Simulation summary

At the r2SCAN level, monoclinic Al1 Ca1 O6 Sc1 Si1 [C2, monoclinic] (at a temperature of 300 K) shows a phonon thermal conductivity along the a axis of 5.4 W/(m K), a κ_ph ∥ b of 5.1 W/(m K) and a lattice thermal conductivity along the c axis of 7.1 W/(m K).
According to r2SCAN, orthorhombic Ag3 In1 La3 Mg2 [Amm2, orthorhombic] has a λ_ep of 0.65, a partial λ of the lowest three phonon branches relative to λ_tot of 31 %, a T_c of 1.9 K, an anisotropic T_c of 2.0 K, a superconducting transition temperature from the McMillan formula of 2.1 K and a T_c^AD of 2.2 K.
At the r2SCAN level, SrYO2 [Pca21] shows a formation enthalpy of -3.1 eV per atom.
At the r2SCAN level, MnFeSb [F-43m] shows a Mn spin moment magnitude (with SOC) of 3.94 Bohr magnetons, a Fe spin moment magnitude (with SOC) of 2.06 Bohr magnetons and a total spin moment (SOC included) of 2.00 μB per formula unit.
According to BLYP, a (100)-oriented surface of tetragonal Au1 Pt1 W1 [P4/nmm, tetragonal] (slab thickness = 4.2 Å) has a calculated energy band gap of 0.0 eV.
According to r2SCAN, monoclinic Ag1 Al2 Mg2 [C2/m, monoclinic] has a L* value of 91, a redness (a*) of 0.00, a colour coordinate b* of 0.00 and a C*_ab of 0.00.
At the PBE0 level, cubic ordered Mg0.75Zn0.25Se [P-43m, cubic] shows a calculated energy band gap of 3.8 eV.
At the PBE0 level, rhombohedral Ba1 Ca2 O6 Se1 [R-3, rhombohedral] shows a calculated direct band gap of 5.741 eV.
At the the Boltzmann equation for a metal (on r2SCAN's electron-phonon coupling, with PBEsol's spin-orbit correction) level, hexagonal Ni1 Si3 Th2 [P-6m2, hexagonal] shows an electronic mean free path ℓ at T = 300 K from r²SCAN, with any spin–orbit coupling correction included of 14.7 nm, an intrinsic (phonon-limited) resistivity ρ_e-ph at T = 300 K (r²SCAN plus SOC correction, if any) of 22.54 μΩ cm, a ρ(300 K) for 8 nm × 8 nm wire (r2SCAN, SOC-corrected where applicable) of 44.1 μΩ cm, a Drude relaxation time at 300 K (r2SCAN, with any spin-orbit correction) of 24.4 fs, a resistivity anisotropy ρ_max/ρ_min (r2SCAN, with any spin-orbit correction) of 2.83 and a phonon-limited resistivity at 300 K along the most conductive direction (r2SCAN, with any spin-orbit correction) of 17.68 μΩ cm.
According to HSE06+SOC, a P substitutional on S (P(S)) in orthorhombic S2 Se1 Y2 [Immm, orthorhombic] (on 1 of 14 sublattice sites) has a total magnetic moment per cell of 0.994 Bohr magnetons, a largest atomic spin magnetic moment of 0.312 Bohr magnetons and a magnitude of the largest atomic orbital magnetic moment of 0.001 Bohr magnetons.
At the r2SCAN level, hexagonal Ca1 Pt2 Sn1 [P6_3/mmc, hexagonal] shows an optical absorption per unit volume of a small spherical particle in water between 400 and 700 nm of 26 μm²/μm³ and an optical absorption per unit volume of a small spherical particle in water between 700 and 1350 nm of 6.3 μm²/μm³.
According to SevenNet-l3i5 (machine-learned potential), trigonal As1 In6 P2 Sb3 [P3m1, trigonal] has a stiffness matrix element C44 of 15.28 GPa, a Hill-averaged Poisson ratio of 0.307, a Vickers hardness (empirical model) of 2.719 GPa, a longitudinal sound velocity v_l (polycrystalline) of 3.542 km/s, a shear sound speed (polycrystalline) of 1.868 km/s and a θ_D from elastic constants of 196.0 K.
At the r2SCAN+U level, monoclinic B4 Ni1 O10 Y2 [P2_1/c, monoclinic] (at a temperature of 300 K) shows a median phonon mean free path for heat conduction of 69 nm, a median v_g (heat carriers) of 4.5 km/s and a thermal-conductivity-weighted median phonon lifetime of 16 ps.
At the PET-MAD-S 1.6 (machine-learned potential) level, monoclinic As1 Ca2 Cl1 I2 Mg1 [Pm, monoclinic] shows an atomic volume of 37 Å3/atom.
At the r2SCAN+U shifted to the HSE06 gap level, monoclinic manganese(III) arsenate (MnAsO4) [Cc, monoclinic] shows a n_∞ of 2.09, a clamped-ion dielectric permittivity ε(∞) of 4.35, a refractive index at 589 nm of 2.19, a birefringence in the long-wavelength limit of 0.311, an optical anisotropy Δn (589 nm) of 0.367 and an Abbe number V_d of 11.
At the r2SCAN level, amorphous Ta0.8Zr0.2O2.4/InAs (remark: a learned potential made the glass; this method failed its lab check) shows a density of the dielectric of 6.543 g/cm^3 and a high-frequency dielectric constant of the insulator of 3.998.
At the r2SCAN level, monoclinic ordered BeCdZn0.5Hg0.5S3 [Cm, monoclinic] shows a conduction-band effective mass of 0.20 mₑ.
According to r2SCAN+U, orthorhombic Cs1 Fe3 O6 Sr1 [Pca2_1, orthorhombic] has a formation enthalpy of -2.0 eV per atom.
According to r2SCAN, orthorhombic F3 Na2 Rb1 [Immm, orthorhombic] has an atomic volume of 16 Å3/atom.
At the r2SCAN level, HgGa2SeS3 [P1] shows a hole effective mass at 19° from [10−1] of 0.47 mₑ, a hole mass m_h at 4° off the b-axis of 1.3 mₑ and a m_h* (19° from a*) of 3.7 mₑ.
According to r2SCAN+rVV10, monoclinic Al2 Ba2 La1 P4 [C2/m, monoclinic] has a n(P 3p) per atom summed over filled states of 4.2 and an occupied P 3p band center relative to the Fermi level of -3.63 eV.
At the MS2 level, D023 hafnium trialuminide shows a formation enthalpy of -0.4 eV per atom. Experimentally, it has a formation enthalpy of -148 kJ/mol (powder, 300 K, high-temperature direct drop calorimetry).
According to r2SCAN+rVV10, C15H9BrMnN3O3 [P-1] has a conduction-band effective mass of 7.30 mₑ.
According to r2SCAN, monoclinic Na1 O12 P4 Sm1 [P2_1/c, monoclinic] has a nearest-neighbour bond length d(P–O) of 1.48 Å, a nearest-neighbour bond length d(Na–O) of 2.36 Å and a nearest-neighbour bond length d(Sm–O) of 2.36 Å.